GGA-PBEsol gives hexagonal gallium phosphide (+1% equibiaxial strain in (11-20)) (remark: doubtful) an ε(0) of 13. As measured, unstrained GaP (zincblende, F-43m) has a static permittivity of 11.1 (300 K).
r²SCAN predicts that Cd<sub>2</sub>P<sub>3</sub>Cl (space group C2/c) has an ε(0) of 14.
r²SCAN gives Hf<sub>2</sub>Pd<sub>2</sub>InSb (space group I-42d) an ε(0) of 23.
r²SCAN+U and HSE06 predicts that YCrSeO<sub>6</sub> (space group P-31c) has an ε(0) of 13.
r²SCAN and HSE06 predicts that potassium ozonide (KO<sub>3</sub>) (space group I4/mcm) has an ε(0) of 5.
r²SCAN+D3(BJ)-ATM predicts that moganite (silica) (+1% equibiaxial strain in (010)) has an ε(0) of 4. In the lab, unstrained SiO2 (amorphous, silica glass) shows a static permittivity of 3.8 (298 K).
r²SCAN predicts that BaMgO<sub>2</sub> (space group P3<sub>1</sub>21) has an ε(0) of 12.
r²SCAN predicts that Sr<sub>5</sub>TeS<sub>3</sub>Se (space group Cm) has an ε(0) of 11.
r²SCAN and r²SCAN+rVV10 gives AgBSe2 (space group P-1) an ε(0) of 8.
r²SCAN gives Cu<sub>2</sub>HgSiS<sub>4</sub> (space group Pmn2<sub>1</sub>) an ε(0) of 12.
r²SCAN predicts that HfNb<sub>3</sub>O<sub>6</sub> (space group R-3) has an ε(0) of 13.
HSE06+D3 predicts that chalcopyrite-type zinc silicon phosphide has an ε(0) of 10. Measurements on it find a static permittivity of 11.52 (average over crystal directions).
GGA-PBEsol gives ScTl<sub>2</sub>InCl<sub>6</sub> (space group R3) (ε_[1-100] = -1.5%, uniaxial) an ε(0) of 14.
r²SCAN and PBEsol+U gives La<sub>6</sub>MnSn<sub>2</sub>S<sub>14</sub> (space group P3) an ε(0) of 20.
r²SCANh gives KLiHfO<sub>3</sub> (space group Cmcm) an ε(0) of 12.
GGA-PBEsol predicts that CdHfN<sub>2</sub> (space group R-3m) (+1.6% (0001) biaxial strain, out-of-plane dimension fixed) (remark: doubtful: two programs disagree under PBEsol) has an ε(0) of 94.